At the DFT-r2SCAN level, Ag2FeSiS4 in Fmm2, No. 42 shows a calculated electronic band gap of 0.9 eV. At the TASK level, Cd3ZnSe3Te in Cm, No. 8 shows a calculated electronic band gap of 1.8 eV. At the DFT-HSE06 level, La2PdPt in Amm2, No. 38 (on the lattice of La2PdCu) shows a calculated electronic band gap of 0.0 eV. At the DFT-HSE06 level, Li2Cd3(SeO3)4 in P-1, No. 2 shows a calculated electronic band gap of 5.0 eV. When it is measured, the band gap is 4.88 eV (powder, UV-vis diffuse reflectance). According to DFT-HSE06, TaNbCo4Al2 in P4/mmm, No. 123 has a calculated electronic band gap of 0.0 eV. According to HISS+SOC, Ga2PSb in P3m1 (P3m1 order with 38% unlike pairs) (remark: doubtful: so small a gap may close between the k-points) has a calculated electronic band gap of 0.0 eV. According to DFT-HSE06, Na2TlCeI6 in R3, No. 146 has a calculated electronic band gap of 3.9 eV. According to DFT-HSE06, CdAu2SiS4 in P-4 has a calculated electronic band gap of 3.7 eV. According to DFT-HSE06, zinc blende MgSe in F-43m, No. 216 (-2.25% biaxial strain in the (110) plane, other dimensions held) has a calculated electronic band gap of 3.8 eV. In experiments on unstrained MgSe (zincblende, F-43m), the band gap is 4.0 eV. According to DFT-HSE06, Tl2AgF7 in Cmmm, No. 65 has a calculated electronic band gap of 2.9 eV. At the DFT-HSE06 level, Fr6BaCl8 in Fm-3m shows a calculated electronic band gap of 5.7 eV. According to AM05, C40 CrSi2 has a calculated electronic band gap of 0.3 eV. When it is measured, the band gap is 0.35 eV (C40, single crystal). According to DFT-HSE06, CsMgCd3As3 in Pmm2, No. 25 has a calculated electronic band gap of 1.2 eV. At the DFT-HSE06 level, CaPr2BeO5 in Pna21 (remark: 4f levels left out) shows a calculated electronic band gap of 5.5 eV. According to DFT-HSE06, Na2CdSe2 in P3m1, No. 156 has a calculated electronic band gap of 1.5 eV. At the B1WC level, Cs2AuBr in R-3m (on the lattice of Cs2AuCl) shows a calculated electronic band gap of 3.7 eV.